[rigid-ion Morse (force field)] Sr2MnO3 in Immm, -1% uniaxial strain along [010] (remark: doubtful: it relaxed to a cell whose proportions differ from the given one's by over 8%): volume per atom = 15.6 Å^3/atom
[DFT-PBEsol] CdRh2In in Fm-3m: volume per atom = 16.0 Å^3/atom
[MACE-MPA-0 (machine-learned potential)] In4BiSb3 in I4mm, pressure: 1.5 GPa: volume per atom = 29.4 Å^3/atom
[MACE-MPA-0 (machine-learned potential)] AlSbO4 in I-4: volume per atom = 19.5 Å^3/atom
[DFT (r2SCAN)] Sc3RuIn3Ge2 in P-62m: volume per atom = 20.0 Å^3/atom
[DFT-PBEsol] Cu2ZrTe3 in C2/m, pressure: 8 GPa: volume per atom = 21.3 Å^3/atom
[DFT (r2SCAN)] Pr14C14Cl9 in Pc: volume per atom = 20.7 Å^3/atom
[rev-vdW-DF2] RhPt2Zn in Cmmm: volume per atom = 14.6 Å^3/atom
[DFT (r2SCAN)] Ru2Ge3 in P-4c2, -1.5% biaxial strain in the (001) plane: volume per atom = 15.0 Å^3/atom; vs lab value: unstrained Ru2Ge3 (P-4c2): volume = 14.76 Å³/atom (diffraction)
[hybrid DFT (HSE06)] AgSnF6 in P-1: volume per atom = 16.9 Å^3/atom; vs lab value: volume = 14.73 Å³/atom (diffraction)
[DFT-PBEsol] Pb3CdS4 in Pmn21: volume per atom = 24.4 Å^3/atom
[SevenNet-l3i5 (machine-learned potential)] BeZn3S3Se in R3m: volume per atom = 19.6 Å^3/atom
[DFT (r2SCAN)] TiGeO4 in Cmmm: volume per atom = 9.9 Å^3/atom
[DFT (r2SCAN)] Ti6C2O in P42/mnm: volume per atom = 12.8 Å^3/atom
[DFT (r2SCAN)] Rh4ZnIn3 in P4/mmm: volume per atom = 15.6 Å^3/atom
[DFT (r2SCAN)] NaPt3O4 in Pm-3n: volume per atom = 11.6 Å^3/atom; vs lab value: volume = 11.51 Å³/atom (diffraction)
[r2SCAN+rVV10] Ba2Ca2Sb2S in I4/mmm: volume per atom = 34.9 Å^3/atom
[r2SCAN+U] RbMnVO4 in P6_3: volume per atom = 17.7 Å^3/atom
[r2SCAN+rVV10] Ba2GeAs2 in P2_1/c: volume per atom = 31.2 Å^3/atom
[DFT (r2SCAN)] CsYAu4 in P6/mmm: volume per atom = 28.2 Å^3/atom
[MACE-MPA-0 (machine-learned potential)] Cd4S2SeTe in P3m1, ε_[0001] = -2%, uniaxial: volume per atom = 29.6 Å^3/atom
[DFT-PBEsol] anti-Ruddlesden–Popper Ca4Bi2O: volume per atom = 25.8 Å^3/atom
[TM] ScCoNiB2 in I-4m2: volume per atom = 10.0 Å^3/atom
[PET-OMAD-S (machine-learned potential)] BeCdSSe in Pmc21: volume per atom = 20.4 Å^3/atom
[r2SCAN+rVV10] Zn2MnTe3 in P3m1: volume per atom = 29.0 Å^3/atom
[mBEEF] Mg2CdO3 in P-3m1, -1.6% (10-10) biaxial strain: volume per atom = 10.4 Å^3/atom
[r2SCAN+D3(BJ)-ATM] MgYCuAsP in Cm: volume per atom = 19.5 Å^3/atom
[DFT (r2SCAN)] LiPrSn2 in Cmcm: volume per atom = 24.6 Å^3/atom
[DFT (r2SCAN)] YMn6Ge6 in P6/mmm: volume per atom = 14.6 Å^3/atom
[EAM (force field)] Ti2TaPd in P4/mmm: volume per atom = 17.4 Å^3/atom
[DFT (r2SCAN)] zinc-blende CdSe: volume per atom = 28.8 Å^3/atom; vs lab value: CdSe (P63mc): volume = 28.05 Å³/atom (diffraction)
[DFT (r2SCAN)] AlN in P4_2/mnm: volume per atom = 10.8 Å^3/atom; vs lab value: AlN (P63mc): volume = 10.43 Å³/atom (diffraction)